Simulation summary

half-Heusler ZrCoAs by r2SCAN → lowest zone-centre optic mode frequency (negative when imaginary) 217.8 cm-1
L12 Pt$_3$Ag (Pm-3m) by PET-OMAD-S (machine-learned potential) → lowest zone-centre optic mode frequency (negative when imaginary) 122.8 cm-1
AlBPSb (P3m1) by PBEsol → lowest zone-centre optic mode frequency (negative when imaginary) 83.09 cm-1
InAlNSb (R3m) by SevenNet-l3i5 (machine-learned potential) → lowest zone-centre optic mode frequency (negative when imaginary) 57.33 cm-1
rutile osmium(IV) oxide, (001)-plane biaxial strain: +2% by PET-OMAD-S (machine-learned potential) → lowest zone-centre optic mode frequency (negative when imaginary) 154.0 cm-1
ordered Mg$_{0.5}$Hg$_{0.5}$Se$_{0.5}$Te$_{0.5}$ (R3m) by PET-OMAD-S (machine-learned potential) → lowest zone-centre optic mode frequency (negative when imaginary) 20.77 cm-1
hcp lutecium, -1% axial strain in the [0001] direction by PET-OMAD-S (machine-learned potential) → lowest zone-centre optic mode frequency (negative when imaginary) 66.68 cm-1
Zr$_2$RuSi (P6$_3$/mmc) by PET-MAD-S 1.6 (machine-learned potential) → lowest zone-centre optic mode frequency (negative when imaginary) 70.70 cm-1
ordered Ga$_{0.5}$Al$_{0.5}$P$_{0.5}$Sb$_{0.5}$ (Pmm2) by PBE → lowest zone-centre optic mode frequency (negative when imaginary) 76.02 cm-1
Ti$_2$PtAl (P4/mmm) by MACE-MPA-0 (machine-learned potential) → lowest zone-centre optic mode frequency (negative when imaginary) 102.0 cm-1
InAlSi (F-43m) by PBEsol → lowest zone-centre optic mode frequency (negative when imaginary) 166.5 cm-1
cubic calcium difluoride, (001)-plane biaxial strain: +1.5% by PBEsol → lowest zone-centre optic mode frequency (negative when imaginary) 237.3 cm-1, direction-averaged lattice contribution to the thermal conductivity at 300 K 7.113 W/(m K), κ$_L$ (⊥ c, 300 K) 7.179 W/(m K), κ$_{ph}$ ∥ c at 300 K 6.981 W/(m K), average κ$_L$ at 300 K (isotopically pure) 7.138 W/(m K); vs experiment: unstrained CaF2 (Fm-3m): thermal conductivity 9.71 W/(m K) (298 K); unstrained CaF2 (cubic, Fm-3m): thermal conductivity 9.71 W/(m K) (single crystal, 309 K); unstrained CaF2 (fluorite, Fm-3m): thermal conductivity 9.7 W/(m K) (300 K)
Ga$_2$AlSbAs$_2$ (P3m1) by PBE → lowest zone-centre optic mode frequency (negative when imaginary) 48.56 cm-1
ordered Hf$_{0.5}$Ti$_{0.5}$C (P4/mmm) by PET-OMat-S (machine-learned potential) → lowest zone-centre optic mode frequency (negative when imaginary) 213.4 cm-1
CdGeN2 (R-3m) by PBEsol → lowest zone-centre optic mode frequency (negative when imaginary) 81.53 cm-1
antiperovskite Sc$_3$InC by PBEsol → lowest zone-centre optic mode frequency (negative when imaginary) 140.6 cm-1
boron thiophosphate (I-4) by PET-OMAD-S (machine-learned potential) → lowest zone-centre optic mode frequency (negative when imaginary) 120.1 cm-1
thallium bismuth diselenide (I4/mcm) by PBEsol → lowest zone-centre optic mode frequency (negative when imaginary) 18.72 cm-1
hexagonal close-packed yttrium, (0001)-plane biaxial strain: +1% by PBEsol → lowest zone-centre optic mode frequency (negative when imaginary) 92.24 cm-1, ρ$_{ab}$ (phonon-limited, 300 K) 67.25 micro-ohm cm, c-axis electron-phonon resistivity at 300 K 29.02 micro-ohm cm, electron-phonon coupling parameter 0.614, electron mean free path (EMFP) at 300 K 2.394 nm; vs experiment: unstrained Y (P63/mmc): resistivity 72.5 μΩ cm (in the basal plane, 295 K, handbook value); unstrained Y (α, P63/mmc): resistivity 35.5 μΩ cm (single crystal, along c, 298 K), electron–phonon coupling constant 0.3
TiMoN$_2$ (P-6m2) by PBEsol → lowest zone-centre optic mode frequency (negative when imaginary) 246.8 cm-1
B1 lead monoselenide, (001)-plane biaxial strain: -0.8% by TPSS → lowest zone-centre optic mode frequency (negative when imaginary) 51.92 cm-1
diindium trioxide (R3m) by PET-OMat-S+D3(BJ) (machine-learned potential) → lowest zone-centre optic mode frequency (negative when imaginary) 90.21 cm-1
Rb$_2$PtC$_2$ (P-3m1) by WC → lowest zone-centre optic mode frequency (negative when imaginary) 41.45 cm-1
GaAl2Sb2As (I-4m2) by PBE → lowest zone-centre optic mode frequency (negative when imaginary) 57.12 cm-1